Computed values

[r2SCAN] TiPtSi in P21/m: unscreened Drude plasma energy = 1.68 eV, lowest principal unscreened plasma frequency = 1.11 eV, lowest plasmon excitation energy = 20.73 eV, absorptance averaged over the solar spectrum in the opaque limit = 46 %, visible light transmittance of a 10 nm film = 20 %, hyperbolic window width = 0.00 eV
[r2SCAN] Zr2Pt2Cu2InAl in P-4m2, tetragonal: real part of the relative permittivity at 633 nm = 1.6, imaginary dielectric function ε_2(633 nm) = 16
[r2SCAN] AgAuP3 in C2/m, monoclinic, 300 K: ω at 50% κ_ph accumulation (100 nm grains) = 84 cm^-1, ω at 90% κ_ph accumulation (100 nm grains) = 207 cm^-1
[an estimate of Ce³⁺'s light (PBEsol ΔSCF and a learned potential's force constants, scaled to measurement)] Cs2CaAt2I2 in I4/mmm: estimated photon energy of 5d → 4f emission from trivalent cerium = 3.04 eV
[r2SCAN] (10-11)-oriented Hf5CN4 surface in R-3m, rhombohedral, terminated by N over Hf, N, Hf and C: work function φ = 3.7 eV
[r2SCAN+rVV10 with HSE06 band edges] Al2SiTe in I-42d, tetragonal, point defect V_Te: 0–0 transition energy for electron capture starting from charge state +1 = 0.98 eV, reorganization energy for electron capture by the q = +1 defect = 0.44 eV, avg. phonon energy (e⁻ capture at q = +1) = 13 meV, lower bound to the Huang-Rhys S factor for electron capture at a centre in charge state +1 = 33.6, classical electron capture barrier ΔE_b (initial charge +1) = 0.17 eV, emission peak energy for radiative electron capture in charge state +1 = 0.54 eV
[r2SCAN] RuRh2Al3 in P4/mmm, tetragonal: V_zz at the Ru nucleus = 4.22 ×10²¹ V/m², (V_xx − V_yy)/V_zz at the Ru site = 0.00, magnitude of the Ru quadrupole coupling constant = 46.9 MHz, highest ν_NQR(Ru) = 14.1 MHz, V_zz at the Rh nucleus = -1.84 ×10²¹ V/m², (V_xx − V_yy)/V_zz at the Rh site = 0.00
[GW (G₀W₀@r2SCAN)] InGaAl2N4 in I-42m, -2.4% biaxial strain in the (001) plane: theoretical E_g (direct) = 3.391 eV
[r2SCAN] NaSr4Sb3O12 in P21/c, monoclinic: band gap E_g neglecting spin-orbit coupling (r2SCAN) = 3.06 eV
[r2SCAN+U] AgNiCoF6 in C2/c, monoclinic: C11 = 114 GPa, C12 = 64.7 GPa, C13 = 41.2 GPa, C22 = 118 GPa, C23 = 40.4 GPa, C33 = 48.0 GPa
[r2SCAN+rVV10] Zr3TiS8 in R-3m, rhombohedral: energy separation ΔE to the next valence band = 0.00 eV
[r2SCAN with HSE06 band edges] Ruddlesden-Popper Ba2SnO4, point defect Sn_i, at the chemical potential limit most favorable to the defect: defect formation energy at the valence band maximum (q = -1) = 10.30 eV, defect formation energy at the valence band maximum (q = -2) = 14.32 eV